Formula; Symmetry; Case; Theory; Result; observed
Sc3Ru2Be4; P-62m; -; the learned potential PET-MAD, at its own relaxed structure and not DFT's; "MLFF-relaxed volume 14.09 Å^3/atom; formation energy of the structure optimised solely with a machine-learnt potential -0.238 eV per atom; MLIP E_hull (MLIP-relaxed structure) 194 meV atom⁻¹"; -
SrTmCuTe3; Cmcm, no. 63; -; GGA-PBE; "ρ 6.57 g cm⁻³; E_compound − E_competing phases -12 meV atom⁻¹"; -
CsNa2Bi; Pmmn; -; r²SCAN+rVV10; "ρ 4.04 g cm⁻³; E_compound − E_competing phases 3 meV atom⁻¹; cohesive energy (E_coh) 1.91 eV per atom"; -
wurtzite GaN; P63mc; -3% biaxial strain in the (0001) plane; GFN1-xTB (tight binding); atomic volume 12.4 Å^3/atom; unstrained GaN (P63mc): volume 11.52 Å³/atom (diffraction)
W14TaMo; I-42m, no. 121; -; PET-OMAD-S (machine-learned potential); bulk modulus B0 294 GPa; -
As3PTeS4; P21/m; -; r²SCAN+D4; computed smallest direct gap 1.97 eV; -
HfReSi; P-62m; -; r²SCAN+rVV10; "spin polarization of the current (negative for minority spin) 0.0 %; root-mean-square Fermi speed ⟨v_F²⟩^(1/2) 4.00 10⁵ m/s; smallest principal plasma frequency 1.81 eV; ρ0λ 36.4 10⁻¹⁶ Ω m²; ρλ figure of merit along the optimum axis 20.0 10⁻¹⁶ Ω m²; highest ρλ among the transport axes 61.5 10⁻¹⁶ Ω m²"; -
LiCaVO4; Cmcm, no. 63; -; r²SCAN; magnetic moment 0.00 μ_B/atom; -